Computed values

r²SCAN+D3(BJ) gives the (010) surface plane of BaSe₂ (C2/c) (7.2 Å film) a calculated direct band gap of 1.053 eV.
HSE06 predicts that SrP (P6̄2m) has a calculated direct band gap of 1.849 eV.
PBEsol predicts that BaSrZrTiO₆ (Pmmm) has a calculated direct band gap of 2.328 eV.
In the lab, BeTe (F-43m) shows a smallest direct gap of 4.1 eV (298 K). GW (G0W0@PBE) gives BeTe (F4̄3m) a calculated direct band gap of 4.625 eV.
LDA gives KYTe2 (R-3m) a calculated direct band gap of 2.007 eV.
Measurements on SiC (3C, F-43m) at ambient pressure find a smallest direct gap of 6.0 eV (298 K). PBE0@PBE predicts that 3C-SiC (at 15 GPa) has a calculated direct band gap of 6.503 eV.
PBE predicts that InAl₂N₃ (I4̄m2) has a calculated direct band gap of 1.770 eV.
HSEsol predicts that a sheet of CdF2 (+3.2% uniaxial strain along a shortest lattice vector, other dimensions held) has a calculated direct band gap of 5.771 eV.
HSE06 gives LiMgP (F4̄3m) (on the lattice of LiMgAs) a calculated direct band gap of 2.796 eV.
PBEsol+D3(BJ) gives a 2D slab of Bi₃SbS₂Te₄ (Cm) (1 layer) a calculated direct band gap of 1.246 eV.
PBE gives Sc2O2S (P63/mmc) a calculated direct band gap of 2.781 eV.
HSE06@PBE predicts that SrGaSnH (P3m1) (+1.6% biaxial strain in the (0001) plane, other dimensions held) has a calculated direct band gap of 0.982 eV.
In experiments on Mg0.25Zn0.75O (alloy, wurtzite, P63mc), the band gap is 3.8 eV (film, 300 K, optical absorption). HSE06@PBE predicts that MgZn₃O₄ (I4̄2m) (+1.5% biaxial strain in the (001) plane, other dimensions held) has a calculated direct band gap of 2.869 eV.
r²SCAN gives GeBi₂Sb₂Se₇ (P3m1) (+4.5% shear strain between [1-100] and [0001]) a calculated direct band gap of 0.266 eV.
In experiments on CdTe (F-43m), the band gap is 1.5 eV (bulk). PBE0 gives CdTe a calculated direct band gap of 2.050 eV.
When unstrained AlP (zincblende, F-43m) is measured, the smallest direct gap is 3.63 eV (4 K, optical). GW (G0W0@LDA) gives zinc-blende AlP (F4̄3m) (+1.6% biaxial strain in the (110) plane) a calculated direct band gap of 3.617 eV.
GW (G0W0@PBE) gives half-Heusler HfNiSi (at 2 GPa) a calculated direct band gap of 1.922 eV.
r²SCAN gives Li2CaGeO4 (I-42m) (+4.5% biaxial strain in the (001) plane) a calculated direct band gap of 4.879 eV.
HSE06 predicts that a 2D slab of GeSb₂Te₄ (+1% biaxial strain in its plane) has a calculated direct band gap of 0.675 eV.
In experiments on unstrained KF (NaCl structure, Fm-3m), the band gap is 11.0 eV (approximate value). PBEsol gives carobbiite (KF) (+1% biaxial strain in the (001) plane) a calculated direct band gap of 6.032 eV.
PBEsol gives delafossite CuRhO₂ (+1.6% biaxial strain in the (0001) plane, other dimensions held) a calculated direct band gap of 0.939 eV.
PBEsol gives chalcopyrite-type LiPN₂ a calculated direct band gap of 4.498 eV.
r²SCAN+D3(BJ) predicts that Na₄SrS₂F₂ (P4/mmm) has a calculated direct band gap of 2.139 eV.
GW (G0W0@PBE) predicts that ScGaN₂ (P3m1) has a calculated direct band gap of 3.013 eV.
rVV10 predicts that LiLaBr₄ (R3̄m) has a calculated direct band gap of 1.804 eV.
MS2 gives MgZn₂Se₃ (I4̄m2) a calculated direct band gap of 2.133 eV.
r²SCAN gives Al3P2As (I-4m2) (on the lattice of Ga3P2As) a calculated direct band gap of 2.206 eV.
Experimentally, unstrained Mo0.5W0.5S2 (alloy, P63/mmc) has a smallest direct gap of 1.86 eV (300 K, A exciton transition energy, exciton binding not added). PBE+D3(BJ) predicts that WMoS4 (P-6m2) (+2% biaxial strain in the (0001) plane, other dimensions held) has a calculated direct band gap of 1.330 eV.
When InP (F-43m) is measured, the band gap is 1.35 eV (cubic (-43m)). PBEsol+D3(BJ) predicts that InP has a calculated direct band gap of 0.746 eV.
As measured, BN (hexagonal (h-BN), P63/mmc) has a smallest direct gap of 6.4 eV (film, 300 K, photocurrent spectroscopy). GW (G0W0@PBE) gives BN (F-43m) (+3% uniaxial strain along [110], other dimensions held) a calculated direct band gap of 10.44 eV.
r²SCAN predicts that CdZnS2 (P-4m2) (at 0.5 GPa) has a calculated direct band gap of 1.912 eV.
In experiments on PtS (P42/mmc), the optical gap is 0.8 eV (tetragonal, B17, polycrystal). HSE03 gives PtS (P4₂/mmc) a calculated direct band gap of 1.458 eV.